First-principles data

PbGe15O32 (No. 65) by r²SCAN => shear modulus 136 GPa, Young's modulus 343 GPa
La2Ir4SnAs3 (No. 115) by r²SCAN => shear modulus 53.8 GPa, Young's modulus 145 GPa, Poisson ratio 0.35, density 11.9 g/cm³, hydrostatic bulk modulus 156 GPa, universal anisotropy index 0.44
Ba2Sc2O5 (No. 15) by r²SCAN => shear modulus 27.4 GPa, Young's modulus 72.2 GPa, Poisson ratio 0.32, density 4.66 g/cm³, hydrostatic bulk modulus 58.6 GPa, universal anisotropy index 2.0
Sc16RhAl47 (I4/mmm) by r²SCAN => shear modulus 80 GPa, Young's modulus 188 GPa
YMgZn4 (P6/mmm) by r²SCAN => shear modulus 43.9 GPa, Young's modulus 110 GPa, Poisson ratio 0.25, density 5.70 g/cm³, hydrostatic bulk modulus 71.4 GPa, universal anisotropy index 0.29
Ca3Ni8In4 (No. 186) by r²SCAN => shear modulus 37.9 GPa, Young's modulus 99.9 GPa, Poisson ratio 0.32, density 6.78 g/cm³, hydrostatic bulk modulus 91.2 GPa, universal anisotropy index 0.18
Y5V2O12 (No. 2) by r2SCAN+U => shear modulus 78 GPa, Young's modulus 200 GPa
TiNbMoAl (No. 99) by r²SCAN => shear modulus 76.9 GPa, Young's modulus 199 GPa, Poisson ratio 0.29, density 6.67 g/cm³, hydrostatic bulk modulus 161 GPa, universal anisotropy index 0.07; vs experimental value: TiNbMoAl (bcc, Im-3m): density = 6.5 g/cm³
thallium magnesium fluoride fluoroperovskite by r²SCAN => shear modulus 42 GPa, Young's modulus 108 GPa
Y4MgAg2Zn (No. 166) by r²SCAN => shear modulus 24.0 GPa, Young's modulus 63.6 GPa, Poisson ratio 0.33, density 5.61 g/cm³, hydrostatic bulk modulus 61.2 GPa, universal anisotropy index 0.45
Mn5FeGe3 (No. 193) by r²SCAN => shear modulus 46 GPa, Young's modulus 119 GPa
KCO2N5 (No. 14) by r²SCAN => shear modulus 5 GPa, Young's modulus 14 GPa
Mg2BN2Br (No. 15) by r²SCAN => shear modulus 31.1 GPa, Young's modulus 81.9 GPa, Poisson ratio 0.32, density 3.00 g/cm³, hydrostatic bulk modulus 69.9 GPa, universal anisotropy index 1.3; vs experimental value: Mg2BN2Br (monoclinic): density = 3.004 g/cm³ (powder, X-ray density)
V5Os3B12 (P-6m2) by r²SCAN => shear modulus 236 GPa, Young's modulus 564 GPa
BaIn2Ge2 (No. 164) by PBEsol => shear modulus 24 GPa, Young's modulus 62 GPa
BaIn (No. 63) by r2SCAN+rVV10 => shear modulus 14 GPa, Young's modulus 34 GPa
Ti2MoAl (P4/mmm) by r²SCAN => shear modulus 63.5 GPa, Young's modulus 166 GPa, Poisson ratio 0.31, density 5.66 g/cm³, hydrostatic bulk modulus 144 GPa, universal anisotropy index 0.10
ZrCuCd (P4/nmm) by r²SCAN => shear modulus 35 GPa, Young's modulus 94 GPa
VW8Mo4 (No. 166) by r²SCAN => shear modulus 142 GPa, Young's modulus 368 GPa, Poisson ratio 0.29, density 15.6 g/cm³, hydrostatic bulk modulus 296 GPa, universal anisotropy index 0.10
Fe3Rh4Cu (R-3m) by r²SCAN => shear modulus 92.3 GPa, Young's modulus 242 GPa, Poisson ratio 0.31, density 10.1 g/cm³, hydrostatic bulk modulus 216 GPa, universal anisotropy index 0.79
Y2MgS4 (Pnma) by r²SCAN => shear modulus 28.0 GPa, Young's modulus 73.7 GPa, Poisson ratio 0.32, density 3.17 g/cm³, hydrostatic bulk modulus 65.9 GPa, universal anisotropy index 0.08; vs experimental value: density = 3.64 g/cm³ (α, Yb3S4 type, low-temperature modification, X-ray)
Mn3Te4 (No. 227) by r²SCAN => shear modulus 11 GPa, Young's modulus 32 GPa
ScPd2In2 (No. 164) by r²SCAN => shear modulus 44.2 GPa, Young's modulus 117 GPa, Poisson ratio 0.32, density 8.13 g/cm³, hydrostatic bulk modulus 106 GPa, universal anisotropy index 0.27
Sr2Pt4ZnSi3 (No. 115) by r²SCAN => shear modulus 31.5 GPa, Young's modulus 87.1 GPa, Poisson ratio 0.38, density 9.88 g/cm³, hydrostatic bulk modulus 124 GPa, universal anisotropy index 2.3
CoCrGeO6 (No. 102) by r2SCAN+U => shear modulus 127 GPa, Young's modulus 326 GPa, Poisson ratio 0.29, density 5.66 g/cm³, hydrostatic bulk modulus 250 GPa, universal anisotropy index 2.0
C8H12N2NiO4S2 (No. 4) by r2SCAN+rVV10 => shear modulus 9.7 GPa, Young's modulus 24.2 GPa, Poisson ratio 0.25, density 1.89 g/cm³, hydrostatic bulk modulus 15.5 GPa, universal anisotropy index 0.90
BaGe2 (Pnma) by r²SCAN => shear modulus 19.2 GPa, Young's modulus 48.0 GPa, Poisson ratio 0.25, density 5.10 g/cm³, hydrostatic bulk modulus 31.5 GPa, universal anisotropy index 0.30; vs experimental value: density = 5.14 g/cm³ (orthorhombic BaSi2 type)
Ti2GaAl3 (No. 65) by r²SCAN => shear modulus 85.9 GPa, Young's modulus 207 GPa, Poisson ratio 0.21, density 4.36 g/cm³, hydrostatic bulk modulus 117 GPa, universal anisotropy index 0.13
Mg2CuZn2 (No. 36) by r²SCAN => shear modulus 43.7 GPa, Young's modulus 108 GPa, Poisson ratio 0.24, density 4.95 g/cm³, hydrostatic bulk modulus 67.5 GPa, universal anisotropy index 0.22
Zr2PdAu3Al2 (No. 156) by r²SCAN => shear modulus 57.7 GPa, Young's modulus 153 GPa, Poisson ratio 0.33, density 10.7 g/cm³, hydrostatic bulk modulus 151 GPa, universal anisotropy index 0.25
Na2Mg2RuH8 (No. 55) by r²SCAN => shear modulus 31.3 GPa, Young's modulus 76.0 GPa, Poisson ratio 0.21, density 2.49 g/cm³, hydrostatic bulk modulus 43.2 GPa, universal anisotropy index 0.39
franklinite (zinc ferrite) by r²SCAN => shear modulus 71 GPa, Young's modulus 188 GPa; vs experimental value: shear modulus = 62.5 GPa (single crystal, Hill average of ultrasonic elastic constants of Watanabe et al.)